{"compound": "TaTe2H", "space_group": "R3m, No. 160", "method": "optB88-vdW", "elastic constant C33 [GPa]": 56.40, "elastic constant C44 [GPa]": 19.33, "Hill-averaged Poisson ratio": 0.236}
{"compound": "NiAs-type AlP", "space_group": "P6_3/mmc, No. 194", "method": "GGA-PBEsol", "elastic constant C33 [GPa]": 192.9, "elastic constant C44 [GPa]": 44.80, "Hill-averaged Poisson ratio": 0.304, "isotropic aggregate VP [km/s]": 7.644, "vt (polycrystal) [km/s]": 4.053, "ΘD (elastic) [K]": 536.5, "lab value": "AlP (F-43m): Debye temperature 687 K (300 K)"}
{"compound": "strontium silicide (SrSi2)", "space_group": "P-3m1, No. 164", "method": "GGA-PBEsol", "elastic constant C33 [GPa]": 67.95, "elastic constant C44 [GPa]": 47.20, "highest Gamma-point phonon wavenumber of the calculated cell [cm⁻¹]": 421.4, "Hill-averaged Poisson ratio": 0.240, "isotropic aggregate VP [km/s]": 5.569, "vt (polycrystal) [km/s]": 3.256}
{"compound": "magnesium aluminum selenide (Mg3Al2Se6)", "space_group": "R3, No. 146", "method": "HSE", "elastic constant C33 [GPa]": 72.22, "elastic constant C44 [GPa]": 16.20, "Hill-averaged Poisson ratio": 0.290, "isotropic aggregate VP [km/s]": 4.128, "vt (polycrystal) [km/s]": 2.245, "ΘD (elastic) [K]": 250.2}
{"compound": "rutile MnF2", "space_group": "P42/mnm", "method": "SCAN", "elastic constant C33 [GPa]": 173, "elastic constant C44 [GPa]": 27.7, "elastic constant C66 [GPa]": 76.3, "lab value": "C33 165.3 GPa (295 K, average of earlier room-temperature measurements), C44 30.9 GPa (295 K, average of earlier room-temperature measurements), C66 72.08 GPa (rutile, single crystal, 300 K, ultrasonic velocity)"}
{"compound": "rutile GeO2", "method": "r2SCAN+rVV10", "elastic constant C33 [GPa]": 591, "elastic constant C44 [GPa]": 161, "elastic constant C66 [GPa]": 268, "lab value": "C33 599.4 GPa (rutile structure, 298 K), C44 161.5 GPa (single crystal, ultrasonics), C66 258.4 GPa (single crystal, ultrasonics)"}
{"compound": "Sc-Cu-Ga compound Sc2CuGa3", "space_group": "P3m1, No. 156", "method": "GGA-PBEsol", "elastic constant C33 [GPa]": 147.9, "elastic constant C44 [GPa]": 80.29, "Hill-averaged Poisson ratio": 0.212, "isotropic aggregate VP [km/s]": 5.587, "vt (polycrystal) [km/s]": 3.378, "ΘD (elastic) [K]": 434.4}
{"compound": "Ag2MgSiSe4", "space_group": "I-42m, No. 121", "method": "HISS", "elastic constant C33 [GPa]": 70.05, "elastic constant C44 [GPa]": 21.83, "highest Gamma-point phonon wavenumber of the calculated cell [cm⁻¹]": 436.6, "Hill-averaged Poisson ratio": 0.356, "isotropic aggregate VP [km/s]": 3.989, "vt (polycrystal) [km/s]": 1.888}
{"compound": "gallium aluminum oxide (GaAlO3)", "space_group": "R3c, No. 161", "method": "GGA-PBEsol", "elastic constant C33 [GPa]": 391.9, "elastic constant C44 [GPa]": 109.1, "Hill-averaged Poisson ratio": 0.273, "isotropic aggregate VP [km/s]": 8.640, "vt (polycrystal) [km/s]": 4.828, "ΘD (elastic) [K]": 766.1}
{"compound": "filled skutterudite Ru4LaSb12", "method": "optB88-vdW", "elastic constant C33 [GPa]": 186, "elastic constant C44 [GPa]": 38.4, "elastic constant C66 [GPa]": 38.4}
{"compound": "Zr-Ru-Cd compound Zr6RuCd2", "space_group": "P-62m, No. 189", "method": "GGA-PBEsol", "elastic constant C33 [GPa]": 132.0, "elastic constant C44 [GPa]": 36.16, "Hill-averaged Poisson ratio": 0.355, "isotropic aggregate VP [km/s]": 4.366, "vt (polycrystal) [km/s]": 2.071, "ΘD (elastic) [K]": 252.0}
{"compound": "Mo-Rh compound Mo7Rh", "space_group": "P4/mmm, No. 123", "method": "GGA-PBEsol", "elastic constant C33 [GPa]": 418.4, "elastic constant C44 [GPa]": 104.4, "Hill-averaged Poisson ratio": 0.331, "isotropic aggregate VP [km/s]": 6.269, "vt (polycrystal) [km/s]": 3.149, "ΘD (elastic) [K]": 424.8}
{"compound": "Zr-Cd-Ga compound Zr4CdGa", "space_group": "I422, No. 97", "method": "HSE", "elastic constant C33 [GPa]": 137.8, "elastic constant C44 [GPa]": 51.82, "Hill-averaged Poisson ratio": 0.308, "isotropic aggregate VP [km/s]": 4.832, "vt (polycrystal) [km/s]": 2.543, "ΘD (elastic) [K]": 304.7}
{"compound": "WNbSSe3", "space_group": "P3m1, No. 156", "method": "HSE06+D3(BJ)", "elastic constant C33 [GPa]": 90.45, "elastic constant C44 [GPa]": 22.20, "Hill-averaged Poisson ratio": 0.228}
{"compound": "copper aluminum tin oxide (CuAlSn2O6)", "space_group": "R3, No. 146", "method": "GGA-PBEsol", "elastic constant C33 [GPa]": 235.0, "elastic constant C44 [GPa]": 62.01, "Hill-averaged Poisson ratio": 0.311, "isotropic aggregate VP [km/s]": 6.438, "vt (polycrystal) [km/s]": 3.370, "ΘD (elastic) [K]": 506.0}
{"compound": "nickel silicide (Ni2Si)", "space_group": "Pnma, No. 62", "method": "r2SCAN+D3", "elastic constant C33 [GPa]": 379, "elastic constant C44 [GPa]": 68.7, "elastic constant C66 [GPa]": 84.1}
{"compound": "HgCaPH", "space_group": "R-3m, No. 166", "method": "r²SCAN", "elastic constant C33 [GPa]": 86.30, "elastic constant C44 [GPa]": 36.42, "Hill-averaged Poisson ratio": 0.234, "isotropic aggregate VP [km/s]": 4.213, "vt (polycrystal) [km/s]": 2.481, "ΘD (elastic) [K]": 307.6}
{"compound": "Hf-Rh-In compound HfRhIn5", "space_group": "P4/mmm, No. 123", "method": "r²SCAN", "elastic constant C33 [GPa]": 151.9, "elastic constant C44 [GPa]": 33.90, "Hill-averaged Poisson ratio": 0.328, "isotropic aggregate VP [km/s]": 3.902, "vt (polycrystal) [km/s]": 1.974, "ΘD (elastic) [K]": 236.8}
{"compound": "Mn-Co-Ni compound MnCo2Ni9", "space_group": "P4/mmm, No. 123", "system": "at 4 GPa", "method": "GGA-PBEsol", "elastic constant C33 [GPa]": 334.1, "elastic constant C44 [GPa]": 158.6, "max. atomic spin moment ms [Bohr magnetons]": 3.126, "Hill-averaged Poisson ratio": 0.295, "isotropic aggregate VP [km/s]": 6.480, "vt (polycrystal) [km/s]": 3.496}
{"compound": "tungsten boride (W3B2)", "space_group": "P4/mbm, No. 127", "method": "HSE", "elastic constant C33 [GPa]": 578.8, "elastic constant C44 [GPa]": 237.1, "Hill-averaged Poisson ratio": 0.262, "isotropic aggregate VP [km/s]": 6.149, "vt (polycrystal) [km/s]": 3.491, "ΘD (elastic) [K]": 513.4}
{"compound": "strontium bismuth oxide (SrBi2O6)", "space_group": "P-31m, No. 162", "method": "r²SCAN", "elastic constant C33 [GPa]": 82.03, "elastic constant C44 [GPa]": 37.17, "Hill-averaged Poisson ratio": 0.302, "isotropic aggregate VP [km/s]": 4.387, "vt (polycrystal) [km/s]": 2.338, "ΘD (elastic) [K]": 307.9}
{"compound": "phenakite (Be2SiO4)", "method": "HSE", "elastic constant C33 [GPa]": 402, "elastic constant C44 [GPa]": 92.1, "elastic constant C66 [GPa]": 97.2, "lab value": "C33 391 GPa (phenacite, single crystal, 298 K), C44 91.4 GPa"}
{"compound": "Pt", "method": "BEEF-vdW", "elastic constant C33 [GPa]": 266, "elastic constant C44 [GPa]": 56.0, "elastic constant C66 [GPa]": 56.0, "lab value": "C44 73.4 GPa (single crystal, 300 K, inelastic X-ray scattering)"}
{"compound": "terbium vanadium oxide (TbVO4)", "space_group": "I4_1/amd, No. 141", "method": "LAK", "elastic constant C33 [GPa]": 315, "elastic constant C44 [GPa]": 47.7, "elastic constant C66 [GPa]": 19.4, "lab value": "C66 13.1 GPa"}
{"compound": "bcc Fe", "method": "DFT-LDA", "elastic constant C33 [GPa]": 360, "elastic constant C44 [GPa]": 153, "elastic constant C66 [GPa]": 153, "lab value": "C44 116.4 GPa (α, single crystal)"}
{"compound": "Ga3Ra2BaSi3H3", "space_group": "R3, No. 146", "system": "constrained to the BaRa2Al3Si3H3 lattice", "method": "r²SCAN", "elastic constant C33 [GPa]": 70.43, "elastic constant C44 [GPa]": 39.50, "Hill-averaged Poisson ratio": 0.178, "isotropic aggregate VP [km/s]": 4.162, "vt (polycrystal) [km/s]": 2.605, "ΘD (elastic) [K]": 304.5}
{"compound": "ordered ZrAgGa0.5Al0.5", "space_group": "P-6m2, No. 187", "method": "GGA-PBEsol", "elastic constant C33 [GPa]": 136.2, "elastic constant C44 [GPa]": 55.77, "free-carrier plasma energy averaged over all directions [eV]": 4.458, "ab-plane unscreened plasma frequency [eV]": 2.751, "c-axis Drude plasma frequency [eV]": 6.670, "directionally averaged resistivity–mean free path product [10⁻¹⁶ Ω m²]": 10.45}
{"compound": "gray As", "method": "SCAN", "elastic constant C33 [GPa]": 20.8, "elastic constant C44 [GPa]": 35.8, "elastic constant C66 [GPa]": 46.8, "lab value": "C33 58.7 GPa (single crystal, ultrasonic pulse echo), C44 22.5 GPa (trigonal, single crystal, 298 K), C66 50 GPa (single crystal, ultrasonic pulse echo)"}
{"compound": "SrPtSi2Ge", "space_group": "I4mm", "method": "GGA-PBEsol", "elastic constant C33 [GPa]": 172.9, "elastic constant C44 [GPa]": 56.21, "highest Gamma-point phonon wavenumber of the calculated cell [cm⁻¹]": 334.4, "Hill-averaged Poisson ratio": 0.287, "isotropic aggregate VP [km/s]": 4.805, "vt (polycrystal) [km/s]": 2.626}
{"compound": "NbPt", "space_group": "P4/nmm", "system": "on the lattice of NbCu", "method": "r²SCAN", "elastic constant C33 [GPa]": 551.7, "elastic constant C44 [GPa]": 144.0, "Hill-averaged Poisson ratio": 0.387}
{"compound": "sinoite (Si2ON2)", "method": "r2SCANh", "elastic constant C33 [GPa]": 344, "elastic constant C44 [GPa]": 147, "elastic constant C66 [GPa]": 81.0}
{"compound": "Li2InO2F", "space_group": "P-3m1", "method": "GGA-PBEsol", "elastic constant C33 [GPa]": 127.1, "elastic constant C44 [GPa]": 34.59, "Hill-averaged Poisson ratio": 0.286, "isotropic aggregate VP [km/s]": 5.474, "vt (polycrystal) [km/s]": 2.998, "ΘD (elastic) [K]": 459.1}